r²SCAN predicts that Y₂In [P6₃/mmc] has a CIELAB lightness L* of 73, an a* coordinate in CIELAB color space of 3, a colour coordinate b* of 4 and a CIELAB chroma of 5. MACE-MPA-0 (machine-learned potential) gives FeCoNi₂Pt₄ [I4/mmm] (remark: doubtful: the cell and its end members may not have kept one structure) an enthalpy of mixing ΔH_mix from the Fm3̄m end members FeCoPt₆ and FeCoNi₆ of -44.49 meV/atom. HISS predicts that Cu3Au-type CrPt₃ has a density of electronic states g(E) within roughly 0.4 eV on either side of the Fermi level of 0.835 states/eV per atom, an electron spin polarization in an energy window around E_F of 43.97 % and a largest atomic spin magnetic moment of 3.661 Bohr magnetons. As measured, it has an ordered moment of 2.88 μB (for Cr, polarized neutron diffraction). HSE06 gives Ba₂CoCl₆ [P2₁/c] a computed E_g^dir of 4.31 eV. an estimate of Ce³⁺'s light (r²SCAN+U ΔSCF and a learned potential's force constants) gives BaMg₂Ga₂N₄ [Cm] an estimated Stokes shift for trivalent cerium of 0.10 eV and an estimated spectral width of each of the two luminescence bands of trivalent cerium at room temperature of 129 meV. r²SCAN gives GdCu₃O₃ [R3̄c] a magnetic moment of 0.00 μB/atom. r²SCAN predicts that MgMoTeO6 [P21212] (remark: signs depend on the cell's orientation) has a second harmonic generation (SHG) coefficient d14 of 4.78 pm/V. PET-OMat-S (machine-learned potential) predicts that RhAl₃ [Pm3̄n] has a lowest optical phonon frequency at Γ (imaginary shown as negative) of 133.5 cm-1. r²SCAN+U gives CrGeWO₆ [P4₂nm] a mean phonon frequency ⟨ω⟩ for Cr atoms of 323 cm-1, a mean phonon frequency ⟨ω⟩ for Ge atoms of 274 cm-1, a mean phonon frequency ⟨ω⟩ for W atoms of 190 cm-1 and a mean phonon frequency ⟨ω⟩ for O atoms of 506 cm-1. r²SCAN gives TaWMo₂P₄ [Pmm2] an E_form of -0.70 eV/atom. r²SCAN gives Cu3PSe2S2 [Pmn21] (remark: signs depend on the cell's orientation) a r33^el of 4.03 pm/V, a r23^el of -1.16 pm/V, a r13^el of -0.49 pm/V, a r42^el of -1.14 pm/V and a r51^el of -0.45 pm/V. r²SCAN+D3(BJ)-ATM predicts that nitrogen-site germanium (Ge_N) in Na₅MoNO₄ [Cmcm] (substitution level 1/4) has a ΔE_sub of 3.30 eV.